{"formula": "rocksalt iron monoxide", "measured": "ordered moment = 4.03 μB (for Fe, for the composition Fe₀.₉₉O, at 8 K, by neutron diffraction, on a powder)", "xc": "DFT (LDA)", "Fe spin moment [Bohr magnetons]": 3.08}
{"formula": "orthorhombic Sn2SeS", "sg": "Pmn2_1, No. 31", "case": "electrons in the conduction band", "xc": "r²SCAN + SOC", "remark": "The undoped crystal's own electrons and holes change the coefficient by 10 μV/K or more up to 10¹⁸ per cm³ at 900 K, and the second set's often at heavier doping and lower temperature too. Those values hang on the gap, and on giving electrons and holes the same relaxation time. r2SCAN usually makes a gap too narrow. HSE06 gives these bands a gap of 1.01 eV", "(S²σ/τ)_max at T = 300 K [×10¹⁰ W/(m K² s)]": 16, "(S²σ/τ)_max at T = 600 K [×10¹⁰ W/(m K² s)]": 46, "(S²σ/τ)_max at T = 900 K [×10¹⁰ W/(m K² s)]": 82}
{"formula": "monoclinic MgSe2", "sg": "C2/m, No. 12", "xc": "DFT-PBEsol", "softest optical mode frequency at q = 0 (negative if unstable) [cm⁻¹]": 105.3}
{"formula": "ZrFeSi2", "sg": "Pnma", "xc": "DFT-r2SCAN", "avg. Bader vol. (Zr) [Å^3]": 13.0, "avg. Bader vol. (Fe) [Å^3]": 12.9, "avg. Bader vol. (Si) [Å^3]": 15.4}